Calculated properties

According to r2SCAN, Fe₅B₃ (space group No. 140) has a square root of the c-axis mean-square displacement (MSD) of Fe at 298 K of 0.058 Å, a √⟨u_⊥c²⟩ of Fe at 298 K of 0.056 Å, a square root of the c-axis mean-square displacement (MSD) of B at 298 K of 0.072 Å and a √⟨u_⊥c²⟩ of B at 298 K of 0.066 Å.
According to r2SCAN+SOC, arsenopyrite-type cobalt diantimonide (remark: The undoped crystal's own electrons and holes change the coefficient by 10 μV/K or more up to 10²⁰ per cm³ at 300 K, up to 10²⁰ at 600 K and up to 10²¹ at 900 K, and the second set's often at heavier doping and lower temperature too. Those values, of which some even have their sign reversed, hang on the overlap, and on giving electrons and holes the same relaxation time. HSE06 gives these bands no gap) has an undoped electrical conductivity normalised by relaxation time τ (third principal axis, 300 K) of 11 ×10¹⁸ per Ω m s, an undoped electrical conductivity normalised by relaxation time τ (third principal axis, 600 K) of 18 ×10¹⁸ per Ω m s and an undoped electrical conductivity normalised by relaxation time τ (third principal axis, 900 K) of 25 ×10¹⁸ per Ω m s.
According to HSE06, RbFeO₂ (rubidium ferrite) (space group No. 61) has a largest unsigned sphere-projected magnetic moment among iron sites of 3.73 μB. Experimentally, RbFeO2 (Pbca) has an ordered moment of 3.925 μB (for Fe, neutron powder diffraction).
At the HSE06 level, Cu(H3PO4)2(H2PO4)2 (space group P-1) shows a calculated Eg (direct) of 4.73 eV.
According to HSE06, KHTe (space group No. 11) has a calculated Eg (direct) of 3.382 eV and a harmonic average of the effective mass of holes over crystal directions of 0.776 m0.
At the PET-OMAD-S (machine-learned potential) level, TiAu₄Zn₃ (space group No. 123) shows a V/N of 15.7 Å^3/atom.
According to r2SCAN, HfZr₂NiRu₂Al₃ (space group No. 38) has an electric field gradient (EFG) Vzz at hafnium nuclei of 13.4 ×10²¹ V/m², a ηQ(Hf) of 0.56, a magnitude of CQ(Hf) of 1088 MHz, a position of the highest-frequency peak in the hafnium NQR spectrum of 225 MHz, an electric field gradient (EFG) Vzz at zirconium nuclei of 5.00 ×10²¹ V/m² and a ηQ(Zr) of 0.62.
According to r2SCANh, AgSbSe₃ (space group No. 62) has a formation energy from the elements of -0.13 eV atom⁻¹.